Calculated properties

Compound	Symmetry	experiment	Theory	Result
Al₆AuLa	#123	-	r²SCAN	formation energy from the elements -0.42 eV atom⁻¹
In₂₆WLiP₂₆	#8	-	r²SCAN	maximum atomic magnetic moment μ_max 0.21 μ_B; volume magnetization μ_0M 0.00 T; energy gain of the FM state over the most stable alternative spin configuration -10 meV per magnetic atom
Sn₆V₆Nb	#191	-	r²SCAN	number of 4d electrons per niobium atom in filled states 4.5; occupied Nb 4d band center relative to the Fermi level -2.00 eV; number of 3d electrons per vanadium atom in filled states 4.0; occupied V 3d band center relative to the Fermi level -1.82 eV; number of 5s electrons per tin atom in filled states 1.4; occupied Sn 5s band center relative to the Fermi level -8.01 eV
B20 RhGe	-	RhGe (Pnma): volume 15.01 Å³/atom (diffraction)	r²SCAN	volume 14.8 A^3/atom
SnRhBa	#14	-	r²SCAN	ρ 6.78 g/cm^3; formation energy ΔE_cp relative to the most competing phases -26 meV/atom; cohesive energy 4.25 eV atom⁻¹; density of states at the Fermi level 0.51 per eV per atom
Ga₃Ir₄Ca₂Ge	#115	-	r²SCAN	electric field gradient (EFG) V_zz at calcium nuclei 0.10 ×10²¹ V/m²; Ca-site field-gradient asymmetry parameter 0.68; absolute value of the nuclear quadrupole coupling constant of calcium 0.100 MHz; highest Ca NQR frequency 0.020 MHz; electric field gradient (EFG) V_zz at germanium nuclei -1.89 ×10²¹ V/m²; Ge-site field-gradient asymmetry parameter 0.00
Au₂YLa	#123	-	r²SCAN	ρλ along the worst axis 22.0 ×10⁻¹⁶ Ω m²
NbScBiO₆	#102	-	r²SCAN	number of 6s electrons per bismuth atom in filled states 1.4; occupied Bi 6s band center relative to the Fermi level -8.58 eV; number of 6p electrons per bismuth atom in filled states 1.1; occupied Bi 6p band center relative to the Fermi level -4.97 eV; number of 3d electrons per scandium atom in filled states 1.1; occupied Sc 3d band center relative to the Fermi level -3.72 eV